Computed values

- potassium manganese phosphate [P-1]: r2SCAN+U (remark: without LO-TO splitting) highest optical phonon frequency at Γ 1096 cm^-1
- bismuth thiophosphate [P2<sub>1</sub>/c]: r2SCAN shifted to the HSE06 gap + SOC refractive index n (λ → ∞) 2.75, clamped-ion dielectric permittivity ε(∞) 7.55, refractive index at a wavelength of 589 nm 3.15, birefringence Δn at long wavelengths 0.288, double refraction for 589 nm light 0.417, lowest photon energy with direct absorption coefficient α<sub>dir</sub> ≥ 1 μm⁻¹ 2.42 eV
- Ba<sub>2</sub>PdZn<sub>3</sub>Sn<sub>4</sub> [P-4m2]: r²SCAN avg. Im ε<sub>inter</sub> for λ from 800 to 2500 nm 31
- BaSr4Te5 [I4/mmm]: r2SCAN+rVV10 Ba-projected mean phonon frequency 93 cm^-1, Sr-projected mean phonon frequency 101 cm^-1, Te-projected mean phonon frequency 88 cm^-1
- YNiSn [P-62m], (10-10)-oriented surface, a half layer of YNiSn termination above Sn: r²SCAN mean tensile surface stress (τ<sub>11</sub> + τ<sub>22</sub>)/2 1.2 N/m
- Rb<sub>3</sub>CeP<sub>2</sub>S<sub>8</sub> [P2<sub>1</sub>]: r2SCAN+rVV10 hull distance 0.0 meV per atom, cohesive energy E<sub>c</sub> 4.03 eV per atom, theoretical density 3.16 g/cm3
- Fe2NiPt3 [Cmmm]: r²SCAN ħω_p (intraband, unscreened) 5.89 eV, minimum unscreened plasma energy over polarizations 5.80 eV, quasi-static Q<sub>LSPR</sub> (−ε<sub>1</sub>/ε<sub>2</sub>) at 633 nm 0.09, solar absorptance α<sub>s</sub> (opaque) 35 %, T<sub>lum</sub> (film thickness 10 nm) 14 %, avg. Im ε<sub>inter</sub> for λ from 800 to 2500 nm 33
- Y<sub>2</sub>ZrPt<sub>2</sub> [P4/mbm]: r²SCAN energy width ΔE of the hyperbolic window 0.00 eV, avg. Im ε<sub>inter</sub> for λ from 800 to 2500 nm 33
- NaLiMoBr<sub>6</sub> [P-31c]: r2SCAN+U+rVV10 hull distance 56 meV per atom, theoretical density 4.11 g/cm3
- AcRh(BO3)2 [R-3]: r²SCAN cell volume per atom 12 A^3/atom
- corundum-type Mg<sub>4</sub>Ta<sub>2</sub>O<sub>9</sub> [P-3c1]: r²SCAN mean linear thermal expansivity at 100 K 2.5 ×10⁻⁶ K⁻¹, mean linear thermal expansivity at 200 K 6.3 ×10⁻⁶ K⁻¹, mean linear thermal expansivity at 300 K 8.3 ×10⁻⁶ K⁻¹, mean linear thermal expansivity at 400 K 9.2 ×10⁻⁶ K⁻¹, mean linear thermal expansivity at 500 K 9.8 ×10⁻⁶ K⁻¹, mean linear thermal expansivity at 700 K 10.3 ×10⁻⁶ K⁻¹
- MoAl<sub>2</sub> [I4/mmm]: DFT-LDA (remark: without LO-TO splitting) highest optical phonon frequency at Γ 325 cm^-1
- beta-gallium selenide [P6<sub>3</sub>/mmc], Sb incorporated on the Se sublattice (Sb<sub>Se</sub>), Δμ at the growth limit of lowest defect ΔH<sub>f</sub>: r2SCAN+rVV10 with HSE06 band edges formation energy (charge +1, Fermi level at VBM) 1.92 eV, formation energy (charge 0, Fermi level at VBM) 1.33 eV, formation energy (charge -1, Fermi level at VBM) 1.58 eV
- SnPb<sub>3</sub>F<sub>4</sub>Br<sub>4</sub> [Cm]: SOGGA calculated energy band gap 2.4 eV
- Sr<sub>3</sub>La<sub>3</sub>Zn<sub>2</sub>RuO<sub>12</sub> [Cm]: r2SCAN and PBEsol+U (remark: has imaginary modes) clamped-ion dielectric permittivity ε(∞) 5.50, refractive index 2.35, birefringence magnitude 0.072, R (below E<sub>g</sub>) 0.162, electronic polarizability 41.8 Å³ per formula unit, highest polar LO phonon frequency 762 cm^-1
- Hf<sub>4</sub>Pt<sub>3</sub>Au [Pm]: r²SCAN E<sub>form</sub> -1.0 eV per atom
- Li<sub>2</sub>Ba<sub>3</sub>V<sub>2</sub>O<sub>7</sub>Cl<sub>4</sub> [C2/m]: r²SCAN electron effective mass m* 10.00 m_e
- InGa3Sb2As2 [P3m1]: r²SCAN near-Fermi-level density of states (DOS, window half-width ≈ 0.2 eV) 0.025 states/eV per atom
- V<sub>2</sub>RuPt [C2/m]: r²SCAN modulus of the ruthenium nuclear quadrupole coupling e²Qq/h 24.0 MHz, position of the highest-frequency peak in the ruthenium NQR spectrum 7.01 MHz
- TiPdZn6 [P4/mmm]: r²SCAN Ti 3d contribution to N(E<sub>F</sub>) in states per eV per Ti atom 1.24, Pd 4d contribution to N(E<sub>F</sub>) in states per eV per Pd atom 0.11, Zn 3d contribution to N(E<sub>F</sub>) in states per eV per Zn atom 0.008
- Sr<sub>5</sub>Ta<sub>4</sub>O<sub>15</sub> [P-3c1]: HSE calculated minimum direct energy gap 4.95 eV, calculated band gap with SOC 4.85 eV, calculated smallest same-k valence-to-conduction gap with SOC 4.87 eV; vs experiment: Sr5Ta4O15 (P-3m1): band gap = 4.51 eV (powder, optical absorption); Sr5Ta4O15 (hexagonal, P-3m1): band gap = 4.75 eV (powder)
- Ti<sub>3</sub>Mn<sub>2</sub>Au [P4/mmm]: r²SCAN Ti 3d contribution to N(E<sub>F</sub>) in states per eV per Ti atom 0.75, Mn 3d contribution to N(E<sub>F</sub>) in states per eV per Mn atom 0.64, Au 5d contribution to N(E<sub>F</sub>) in states per eV per Au atom 0.11
- Sc<sub>2</sub>ZrFe<sub>9</sub> [R-3m]: r²SCAN N(E<sub>F</sub>) 0.54 per eV per atom
- Mg<sub>2</sub>Nb<sub>3</sub>O<sub>8</sub> [C2/m]: HSE (remark: doubtful: it includes the strain energy of another functional's geometry) E<sub>form</sub> -2.7 eV per atom